{"formula": "CsSrBr3", "sg": "Cmcm", "case": "element: Cs", "xc": "PBEsol, harmonic", "PBEsol first phonon gap edge ratio (upper/lower, 1 if gapless)": 1, "PBEsol zero-point energy [meV atom⁻¹]": 14.7, "phonon entropy at 298 K calculated with the PBEsol functional [J/(mol K)]": 263.0, "vibrational heat capacity at 298 K from PBEsol harmonic phonon calculations [J/(mol K)]": 123.0, "phonon band centre of the Cs sublattice (DFT-PBEsol) [cm-1]": 50, "PBEsol rms displacement of Cs along one axis at 298 K [angstrom]": 0.191}
{"formula": "LiB", "sg": "P63/mmc", "xc": "r²SCAN, harmonic", "ω_upper/ω_lower of the lowest phonon gap (r2SCAN, 1 if none)": 1, "DFT-r2SCAN zero point energy [meV atom⁻¹]": 85.5, "vibrational entropy S_vib at 298 K (r2SCAN) [J/(mol K)]": 29.0}
{"formula": "Ca4Rh6TlP6", "sg": "Im-3m", "xc": "PBEsol, quasi-harmonic to first order, at constant pressure, with the electrons' part, if any", "isobaric heat capacity Cp at 300 K (PBEsol) [J/(mol K)]": 396}
{"formula": "LuOs2Si2", "sg": "I4/mmm", "xc": "PBEsol, harmonic", "PBEsol first phonon gap edge ratio (upper/lower, 1 if gapless)": 1.92, "PBEsol zero-point energy [meV atom⁻¹]": 41.9, "phonon entropy at 298 K calculated with the PBEsol functional [J/(mol K)]": 150.5, "vibrational heat capacity at 298 K from PBEsol harmonic phonon calculations [J/(mol K)]": 110.0}
{"formula": "LuPd2Sn", "sg": "Fm-3m", "xc": "PET-OMAD-S (machine-learned potential)", "lowest zone-center optical phonon frequency (negative if imaginary) [cm-1]": 74.92, "directionally averaged linear coefficient of thermal expansion (CTE) at 300 K [ppm/°C]": 18.68, "Grüneisen coefficient at a temperature of 300 K": 3.015, "molar heat capacity at constant pressure and 300 K [J/(mol K)]": 102.80, "298.15 K entropy [J/(mol K)]": 186.48}
{"formula": "AlB2N3", "sg": "Cmc2_1", "xc": "PBEsol", "directionally averaged linear coefficient of thermal expansion (CTE) at 300 K [ppm/°C]": 2.201, "Grüneisen coefficient at a temperature of 300 K": 0.783, "molar heat capacity at constant pressure and 300 K [J/(mol K)]": 67.26, "298.15 K entropy [J/(mol K)]": 37.098}
{"formula": "zinc-blende ZnSe", "sg": "F-43m", "xc": "PBEsol", "directionally averaged linear coefficient of thermal expansion (CTE) at 300 K [ppm/°C]": 7.405, "Grüneisen coefficient at a temperature of 300 K": 0.830, "molar heat capacity at constant pressure and 300 K [J/(mol K)]": 47.54, "298.15 K entropy [J/(mol K)]": 72.32, "observed": "linear thermal expansion coefficient = 7 10⁻⁶/K (cubic), Grüneisen parameter = 0 (zincblende, low-temperature limit, from thermal expansion), heat capacity = 49 J/(mol K) (sphalerite), standard entropy = 71.94 J/(mol K) (α, 298.15 K, third law, selected value, low-temperature heat capacity)"}
{"formula": "ordered Rb0.75K0.25H", "sg": "Pm-3m", "xc": "PBEsol", "remark": "doubtful", "directionally averaged linear coefficient of thermal expansion (CTE) at 300 K [ppm/°C]": 38.70, "Grüneisen coefficient at a temperature of 300 K": 1.173, "molar heat capacity at constant pressure and 300 K [J/(mol K)]": 40.58, "298.15 K entropy [J/(mol K)]": 60.46}
{"formula": "Nb2MoB6", "sg": "R-3m", "xc": "PET-OMAD-S (machine-learned potential)", "directionally averaged linear coefficient of thermal expansion (CTE) at 300 K [ppm/°C]": 9.203, "Grüneisen coefficient at a temperature of 300 K": 2.240, "molar heat capacity at constant pressure and 300 K [J/(mol K)]": 154.62, "298.15 K entropy [J/(mol K)]": 136.17}
{"formula": "Zr2CS MAX phase", "sg": "P63/mmc", "xc": "PBEsol, quasi-harmonic to first order, at constant pressure", "isobaric heat capacity Cp at 300 K (PBEsol) [J/(mol K)]": 82.8}
{"formula": "double perovskite LiBa2OsO6", "xc": "r²SCAN, harmonic", "ω_upper/ω_lower of the lowest phonon gap (r2SCAN, 1 if none)": 1.06, "DFT-r2SCAN zero point energy [meV atom⁻¹]": 55.7, "vibrational entropy S_vib at 298 K (r2SCAN) [J/(mol K)]": 243, "molar heat capacity at constant volume at 298 K (harmonic, r²SCAN) [J/(mol K)]": 203}
{"formula": "ordered BaMo0.5W0.5O4", "sg": "I-4", "xc": "PET-OMAD-S (machine-learned potential)", "directionally averaged linear coefficient of thermal expansion (CTE) at 300 K [ppm/°C]": 13.57, "Grüneisen coefficient at a temperature of 300 K": 1.230, "molar heat capacity at constant pressure and 300 K [J/(mol K)]": 119.04, "298.15 K entropy [J/(mol K)]": 155.70}
{"formula": "Ca3Al2Ge4O14", "sg": "C2", "xc": "a learned potential, harmonic, on a structure that the potential relaxed and DFT didn't", "MLIP ratio of the top to the bottom of the first phonon gap (1 if gapless)": 1.02, "zero-point energy from a machine-learned potential [meV atom⁻¹]": 77.8, "MLIP vibrational entropy S_vib at 298 K [J/(mol K)]": 391}
{"formula": "RuPdPt7Pb", "sg": "I4/mmm", "xc": "PBEsol, quasi-harmonic to first order, at constant pressure, with the electrons' part, if any", "isobaric heat capacity Cp at 300 K (PBEsol) [J/(mol K)]": 255}
{"formula": "4H diamond (C)", "sg": "P6_3/mmc", "xc": "PET-OMAD-S (machine-learned potential)", "298.15 K entropy [J/(mol K)]": 2.554, "observed": "C (phase not stated): standard entropy = 1.372 cal/(mol K) (298.15 K)"}
{"formula": "ordered RbCaSb0.5As0.5", "sg": "P4mm", "case": "temperature: 300", "xc": "self-consistent phonons (a learned potential corrected by r²SCAN+rVV10, on DFT's structure as the potential relaxed it when warm)", "vibrational free energy F_vib at T = 300 K (SCPH, r²SCAN-corrected ML potential) [meV atom⁻¹]": -59.4, "vibrational entropy at 300 K by SCPH in a potential corrected to r2SCAN [J/(mol K)]": 134.1, "minimum T with no imaginary phonon modes (SCPH + r²SCAN-corrected MLIP) [K]": 0.0}
{"formula": "Sm3Ga5SiO14", "sg": "P3", "case": "element: Sm", "xc": "r²SCAN, harmonic", "ω_upper/ω_lower of the lowest phonon gap (r2SCAN, 1 if none)": 1.05, "DFT-r2SCAN zero point energy [meV atom⁻¹]": 69.9, "vibrational entropy S_vib at 298 K (r2SCAN) [J/(mol K)]": 462, "average vibrational frequency of Sm (r2SCAN) [cm-1]": 132, "average force constant of the Sm atoms from the r2SCAN meta-GGA [N/m]": 208, "single-axis r.m.s. atomic displacement √⟨u²⟩ of Sm at T = 0 K (r2SCAN meta-GGA) [angstrom]": 0.0329}
{"formula": "fcc Pd", "xc": "PBEsol", "directionally averaged linear coefficient of thermal expansion (CTE) at 300 K [ppm/°C]": 10.39, "Grüneisen coefficient at a temperature of 300 K": 2.216, "molar heat capacity at constant pressure and 300 K [J/(mol K)]": 25.61, "298.15 K entropy [J/(mol K)]": 36.08, "observed": "linear thermal expansion coefficient = 11.2 10⁻⁶/K, Grüneisen parameter = 2.18 (fcc), heat capacity = 25.8 J/(mol K) (fcc, 273 K), standard entropy = 37.91 J/(mol K) (298 K)"}
{"formula": "quadruple perovskite CaCu3V4O12", "case": "double counting: following, kelvin: 600", "xc": "PBEsol+DMFT at 600 K", "magnetic-ion contribution to the states at the poorer edge of the DMFT gap (0 if there is no gap or a wide band sets it) [%]": 0.0, "electronic heat capacity coefficient by DMFT [mJ/(mol K²)]": 118}
{"formula": "cubic Ca2Ge", "xc": "PET-OMAD-S (machine-learned potential)", "lowest zone-center optical phonon frequency (negative if imaginary) [cm-1]": 156.1, "directionally averaged linear coefficient of thermal expansion (CTE) at 300 K [ppm/°C]": 20.45, "Grüneisen coefficient at a temperature of 300 K": 1.692, "molar heat capacity at constant pressure and 300 K [J/(mol K)]": 74.13, "298.15 K entropy [J/(mol K)]": 110.85}
{"formula": "TiHfCN", "sg": "P4/mmm", "xc": "PBEsol", "298.15 K entropy [J/(mol K)]": 68.68}
{"formula": "YAgS2", "sg": "R-3m", "xc": "r²SCAN, harmonic, at constant volume", "molar heat capacity at constant volume at 298 K (harmonic, r²SCAN) [J/(mol K)]": 94.0}
{"formula": "CaBN", "sg": "Cmcm", "xc": "PBEsol, harmonic, at constant volume", "vibrational heat capacity at 298 K from PBEsol harmonic phonon calculations [J/(mol K)]": 53.7}
{"formula": "Ta3NbC4", "sg": "Pm-3m", "xc": "PBEsol", "directionally averaged linear coefficient of thermal expansion (CTE) at 300 K [ppm/°C]": 5.206, "Grüneisen coefficient at a temperature of 300 K": 1.906, "molar heat capacity at constant pressure and 300 K [J/(mol K)]": 148.72, "298.15 K entropy [J/(mol K)]": 155.60}
{"formula": "MgTcP", "sg": "P4/nmm", "xc": "r²SCAN, quasi-harmonic to first order, at constant pressure, with the electrons' part, if any", "heat capacity at constant pressure at 300 K (r2SCAN) [J/(mol K)]": 68.4}
{"formula": "β-MgPd3", "xc": "PET-OMAD-S (machine-learned potential)", "lowest zone-center optical phonon frequency (negative if imaginary) [cm-1]": 141.2, "directionally averaged linear coefficient of thermal expansion (CTE) at 300 K [ppm/°C]": 10.08, "Grüneisen coefficient at a temperature of 300 K": 1.697, "molar heat capacity at constant pressure and 300 K [J/(mol K)]": 95.80, "298.15 K entropy [J/(mol K)]": 137.00}
{"formula": "ordered Cs0.25Rb0.75H", "sg": "Pm-3m", "xc": "PBEsol", "remark": "doubtful", "directionally averaged linear coefficient of thermal expansion (CTE) at 300 K [ppm/°C]": 38.65, "Grüneisen coefficient at a temperature of 300 K": 1.138, "molar heat capacity at constant pressure and 300 K [J/(mol K)]": 41.30, "298.15 K entropy [J/(mol K)]": 66.30}
{"formula": "TaSb", "sg": "P-6m2", "xc": "PBEsol, quasi-harmonic to first order, at constant pressure", "isobaric heat capacity Cp at 300 K (PBEsol) [J/(mol K)]": 48.2}
{"formula": "CaAl2O4", "sg": "P-1", "xc": "a learned potential, harmonic, at constant volume, on a structure that the potential relaxed and DFT didn't", "harmonic heat capacity at 298 K by a learned potential [J/(mol K)]": 118.3, "observed": "CaAl2O4 (P21/c): heat capacity = 120.6 J/(mol K) (298 K)"}
{"formula": "HgCd2S3", "sg": "P3m1", "xc": "PBEsol", "lowest zone-center optical phonon frequency (negative if imaginary) [cm-1]": 28.46, "directionally averaged linear coefficient of thermal expansion (CTE) at 300 K [ppm/°C]": 2.894, "Grüneisen coefficient at a temperature of 300 K": 0.344, "molar heat capacity at constant pressure and 300 K [J/(mol K)]": 139.62, "298.15 K entropy [J/(mol K)]": 232.92}
{"formula": "α-W", "xc": "PBEsol", "directionally averaged linear coefficient of thermal expansion (CTE) at 300 K [ppm/°C]": 4.391, "Grüneisen coefficient at a temperature of 300 K": 1.694, "molar heat capacity at constant pressure and 300 K [J/(mol K)]": 24.19, "298.15 K entropy [J/(mol K)]": 33.01, "observed": "linear thermal expansion coefficient = 4.5 10⁻⁶/K (298 K, CRC Handbook value), Grüneisen parameter = 1.54 (293 K), heat capacity = 24.6 J/(mol K) (at STP), standard entropy = 33.5 J/(mol K) (bcc, 298 K)"}
{"formula": "GaBP2", "sg": "P-4m2", "xc": "PET-OMAD-S (machine-learned potential)", "298.15 K entropy [J/(mol K)]": 75.08}